Calculated properties

At the DFT (r2SCAN) level, trigonal Sr₃ZnRu₂O₉ [P-3m1] shows a calculated bandgap of 1.30 eV.
At the r²SCAN+rVV10 level, monoclinic Li₃UTe₄ [P2/c] shows an energy separation to the next valence band of the same spin of 0.00 eV.
At the DFT (r2SCAN) level, S in place of As at the interface of Al0.5Ga0.5As on GaAs(001) (1.56×10¹⁴ per cm²) shows a relative energy (As site in bulk-like GaAs vs. main interface site) of 0.17 eV, an energy for As-site substitution in the seventh GaAs atomic plane with respect to the main interfacial site of 0.17 eV, an energy to move the dopant from the main interface site to the As site in the third atomic layer of GaAs of 0.18 eV, an energy difference ΔE for As-site substitution in the first GaAs atomic layer, measured from the main interface site of 0.08 eV, an energy for As-site substitution in the second Al₀.₅Ga₀.₅As atomic layer with respect to the main interfacial site of 0.00 eV and a relative energy (As site in bulk-like Al₀.₅Ga₀.₅As vs. main interface site) of -0.01 eV.
According to hybrid DFT (HSE06), monoclinic EuB₃O₆ [C2/c] has a calculated bandgap of 2.84 eV.
According to DFT (r2SCAN), Zn3MoO6 [R3] (+2% biaxial strain in the (0001) plane, other dimensions held) has a lowest optical-branch frequency at the BZ center (negative for an imaginary mode) of 60.46 cm-1, a direction-averaged optical dielectric constant of 5.084, a polarization-averaged long-wavelength refractive index of 2.255 and a birefringence Δn (ne − no) of -0.176.
According to DFT (r2SCAN), hexagonal Mg₄Rh₂AlSi [P-6m2] has a lightness (L*) of 78, a CIELAB a* (+ red, − green) of -1, a b* coordinate in CIELAB colour space of -4 and a metric chroma C*ab of 4.
According to DFT (PBEsol), monoclinic TaBiO₅ [C2/c] (remark: doubtful) has a direction-averaged optical dielectric constant of 4.345 and a polarization-averaged long-wavelength refractive index of 2.085.
At the r²SCAN shifted to the HSE06 gap level, orthorhombic YAgS₂ [Pnma] shows a photon energy at which the direct absorption coefficient reaches 1 μm⁻¹ of 3.31 eV, a calculated E_onset − Eg of 0.15 eV, a photon energy at which the direct absorption coefficient reaches 10 μm⁻¹ of 3.73 eV, a direct optical absorption coefficient α at λ = 589 nm of 0.00 per μm and an ideal solar cell efficiency for a 0.5 μm thick absorber with direct absorption only of 2.3 %.
At the HSE06 + spin-orbit coupling level, electrons in ordered Hf₀.₅Zr₀.₅O₂ [P-1] shows a Seebeck coefficient S at T = 600 K and doping concentration 1e+18 cm⁻³ of -676 μV/K, a Seebeck coefficient S at T = 600 K and doping concentration 1e+19 cm⁻³ of -478 μV/K, a Seebeck coefficient S at T = 600 K and doping concentration 1e+20 cm⁻³ of -284 μV/K and a Seebeck coefficient S at T = 600 K and doping concentration 1e+21 cm⁻³ of -116 μV/K.
According to DFT (r2SCAN), orthorhombic GdRhAl [Pnma] has a ρ_calc of 8.21 g/cm3, an energy relative to competing phases of -40 meV atom⁻¹, an E_coh of 5.26 eV/atom and a N(EF) of 0.59 per eV per atom.
According to DFT (r2SCAN), tetragonal Mg₂CuIn₈ [P4/mmm] has a density of states at the Fermi level of 0.39 per eV per atom.
At the DFT (r2SCAN) level, trigonal AgTaTeO₆ [P-31c] (for T = 600 K) shows a κL along a in a single 100 nm grain of 1.5 W/(m K), a lattice thermal conductivity κL of an individual 100 nm crystallite along the b axis of 1.5 W/(m K) and a κL along c in a single 100 nm grain of 0.51 W/(m K).
At the DFT (r2SCAN) level, Y5Ru2Pt [I4/mcm] shows a total magnetic moment per atom of 0.07 μB/atom.
At the r²SCAN+rVV10 level, the AuSn₄(110)/Zr₃GeO₈(101) interface shows a shortest distance across the interface of 2.23 Å and an interface dipole potential step ΔV of 0.92 eV.
At the hybrid DFT (HSE06) level, trigonal PbCdMnCl₆ [P-31c] shows a magnitude of the largest Mn magnetic moment within atomic spheres of 4.50 μB.
According to PET-OMat-S (machine-learned potential), tetragonal ordered In₀.₄Al₀.₆P [I-4m2] (at a pressure of 3 GPa) has a lowest optical-branch frequency at the BZ center (negative for an imaginary mode) of 56.23 cm-1.
At the DFT (r2SCAN) level, the (101) surface of Fe4CoGa [P4/mmm] shows a work function φ of 4.04 eV.
At the r²SCAN + spin-orbit coupling level, tetragonal TlInTe₂ (remark: The undoped crystal's own electrons and holes change the coefficient by 10 μV/K or more up to 10¹⁸ per cm³ at 600 K and up to 10¹⁹ at 900 K, and the second set's often at heavier doping and lower temperature too. Those values hang on the gap, and on giving electrons and holes the same relaxation time. r2SCAN usually makes a gap too narrow. HSE06 gives these bands a gap of 0.84 eV) shows an undoped a-axis Seebeck coefficient at 300 K of -143 μV/K, an undoped a-axis Seebeck coefficient at 600 K of -78 μV/K, an undoped a-axis Seebeck coefficient at 900 K of -75 μV/K, a Seebeck coefficient along c at zero doping and T = 300 K of -1030 μV/K, a Seebeck coefficient along c at zero doping and T = 600 K of -569 μV/K and a Seebeck coefficient along c at zero doping and T = 900 K of -408 μV/K.
According to DFT (r2SCAN), orthorhombic Y₂UN₃ [Immm] has a cell volume per atom of 14.7 Å3/atom.
At the DFT (r2SCAN) level, tetragonal Hf₂Pd₃Cu [P4mm] shows a plasma energy ħω_p of 4.18 eV, an rms Fermi velocity ⟨v_F²⟩^(1/2) of 6.12 ×10⁵ m/s, a ρ0λ product of 17.8 ×10⁻¹⁶ Ω m², a plasma frequency along the direction where it is lowest of 3.45 eV, a maximum plasma frequency of 4.50 eV and a ρ0λ along the best axis of 15.0 ×10⁻¹⁶ Ω m².
According to DFT (r2SCAN), monoclinic ZnSiAsP [Cc] has a hull distance of 4 meV atom⁻¹, an E_coh of 3.44 eV/atom and a ρ_calc of 4.11 g/cm3.
At the DFT (r2SCAN) level, tetragonal Zr₄Cu₃P₈ [P-4m2] shows a lightness (L*) of 77, a CIELAB a* (+ red, − green) of 0.00, a b* coordinate in CIELAB colour space of 4 and a metric chroma C*ab of 4.
At the DFT (PBEsol) level, LuGe [P21/m] shows a Debye temperature from elastic constants of 295.6 K.
According to DFT (r2SCAN), orthorhombic Ho₂Al [Pnma] has a spectral width of the hyperbolic regime of 0.00 eV and an average imaginary part of the interband relative permittivity (800–2500 nm) of 36.
At the hybrid DFT (HSE06) level, LiBaIrF6 [P312] shows a calculated minimum vertical gap between the valence and conduction bands of 4.70 eV, a calculated Eg (with SOC) of 4.35 eV and a calculated smallest same-k valence-to-conduction gap with SOC of 4.35 eV.
According to SevenNet-l3i5+D3(BJ) (machine-learned potential), monoclinic K₂Na₂SiO₄ [C2/m] has a formation energy per atom of -1.68 eV/atom.
At the TASK level, Zn2NBr [Pna21] shows a calculated bandgap of 3.35 eV. In experiments on Zn2NBr (Pna21), the band gap is 3.28 eV.
According to DFT (LDA), Pt5CdSi [P4/mmm] has a DOS within ~0.2 eV of EF of 0.627 states/eV per atom.
At the DFT (r2SCAN) level, monoclinic ordered ScHf₂.₅Zr₂.₅ [C2/m] shows a spectral width of the hyperbolic regime of 0.00 eV and an average imaginary part of the interband relative permittivity (800–2500 nm) of 39.
At the r²SCAN+U level, orthorhombic Sr₃CaMn₃TiO₁₂ [Pma2] shows an energy separation to the next valence band of the same spin of 0.00 eV.
At the r²SCAN+rVV10 with HSE06 band edges level, Co on Ga's site in Ga2TeS2 [Cc] (site 4a at 0 0.07 0) shows a zero-phonon line (ZPL) for electron capture at q = 0 of 1.78 eV, a lattice reorganization energy λ (e⁻ capture, initial q = 0) of 0.22 eV, an average phonon energy for electron capture in charge state 0 of 30 meV, a lower bound on the HR factor for electron capture at charge 0 of 7.3, a classical ΔEb for nonradiative electron capture at charge 0 of 2.78 eV and a PL peak position for radiative electron capture by the 0 charge state of 1.56 eV.
At the DFT (PBEsol) level, zinc blende AlN shows a bulk modulus B0 of 200 GPa. Experiment gives AlN (wurtzite, P63mc) a bulk modulus of 210 GPa (derived from measured elastic constants).